DFT results

Calculations on the (001) surface of PdF2-type magnesium fluoride (10.0 Å film) with r2SCAN+D4 yield a calculated smallest valence-to-conduction band gap at the same k-point of 6.278 eV. In the lab, bulk MgF2 (P42/mnm) shows a band gap of 12.4 eV (reflectance).

Calculations on Zn2CdS3 (space group I-4m2, #119) with DFT (PBE) yield a calculated smallest valence-to-conduction band gap at the same k-point of 1.534 eV.

Calculations on zinc-blende cadmium sulfide (space group F-43m, #216) with revTPSS yield a calculated smallest valence-to-conduction band gap at the same k-point of 1.201 eV. In experiments on it, the band gap is 2.41 eV (cubic).

With GW (G0W0@PBE), we obtain for zinc-blende beryllium sulfide (at 3 GPa) a calculated smallest valence-to-conduction band gap at the same k-point of 7.272 eV.